First-principles data

| formula | space group | system | experimental value | theory | remark | result |
|---|---|---|---|---|---|---|
| Fe2Te3 | R-3 | - | - | PBEsol+SOC | - | net magnetization 0.43 μB per atom |
| SrBa₂GeO | P4/mmm | - | - | r²SCAN+rVV10 | - | O 2p PDOS per atom integrated over occupied states 5.3; normalized first moment of the occupied O 2p projected density of states about E_F -4.31 eV |
| InLa₃S₆ | Cmc2₁ | - | - | r²SCAN and r²SCAN+rVV10 | signs depend on the cell's orientation | ionic part of the EO coefficient r33 1.43 pm/V; ionic part of the EO coefficient r13 -0.67 pm/V; ionic part of the EO coefficient r23 -0.57 pm/V; ionic part of the EO coefficient r51 -0.51 pm/V; ionic part of the EO coefficient r42 -0.48 pm/V |
| ordered Ag₂CdSi₀.₅Ge₀.₅S₄ | Pm | ε_biax = -2% in the (001) plane | - | r2SCAN | - | electron effective mass 0.20 m_0 |
| CsAsSe2 | Pbca | Sn on As's site | - | DD-RSH-CAM | further charges may be stable | trap level E_t − E_v (0/−) 1.09 eV; trap depth E_c − E_t (0/−) 1.41 eV |
| SnAg₄Pd | C2/m | - | - | r2SCAN | - | average interband ε₂ between 800 and 2500 nm 36 |
| monolayer antimonene on Cu(100) | - | - | - | r²SCAN+rVV10 | - | unrelaxed work of adhesion 1.274 J m-2; interfacial spacing 2.321 angstrom; contact work function 4.675 eV; vacuum level shift on adding the 2D layer -0.403 eV |
| UAgCl₆ | C2/m | - | - | r²SCAN+rVV10 | - | nearest-neighbour bond length d(U–Cl) 2.51 angstrom; nearest-neighbour bond length d(Ag–Cl) 2.67 angstrom |
| (100) USiS surface | P4/nmm | 3.7 Å thick film | - | r2SCAN | - | calculated band gap 0.00 eV |
| HoVO4 | I41/amd | - | C11 = 246.4 GPa | HSE06 | - | shear modulus of a randomly oriented polycrystal 56.0 GPa; aggregate Young's modulus 149 GPa; Poisson's ratio of a randomly oriented polycrystal 0.327; C11 256 GPa; C12 49.2 GPa; C13 90.7 GPa |
| TaCu₃TeSe₃ | R3m | - | - | r2SCAN | - | largest component of the Pockels tensor 1.39 pm/V; largest product of the cubed refractive index and the Pockels coefficient 26.7 pm/V; largest n³r divided by the dielectric constant along the field 3.61 pm/V |
| NiFe₇ | Pmmm | ε_biax = -2.25% in the (001) plane | - | r2SCAN | - | net magnetization 2.45 μB per atom |
| AlScPo₃ | Ama2 | - | - | r²SCAN+rVV10 | - | Sc 3d PDOS per atom integrated over occupied states 1.6; centroid of the occupied Sc 3d PDOS (E_VBM = 0) -2.27 eV; Al 3p PDOS per atom integrated over occupied states 1.8; centroid of the occupied Al 3p PDOS (E_VBM = 0) -4.85 eV; Po 6p PDOS per atom integrated over occupied states 4.4; centroid of the occupied Po 6p PDOS (E_VBM = 0) -2.53 eV |
| AlTi₅₃C₂₇N₂₇ | P1 | - | - | r2SCAN | - | theoretical density 5.14 g/cm³; decomposition energy (negative if stable) 21 meV/atom; cohesive energy of the solid 6.91 eV atom⁻¹; electronic DOS g(E_F) 0.31 per eV per atom |
| TlBiF4 | P21/m | - | - | r²SCAN + SOC | - | bandgap (r2SCAN, SOC included) 3.70 eV |
| InAu₄AgMg₂ | R3̄m | - | - | r2SCAN | - | intraband plasma frequency 7.54 eV; v_F,rms 12.8 ×10⁵ m/s; ρλ 11.5 ×10⁻¹⁶ Ω m²; ħω_p,min 7.13 eV; maximum plasma frequency 7.74 eV; ρλ along the most favorable axis 10.8 ×10⁻¹⁶ Ω m² |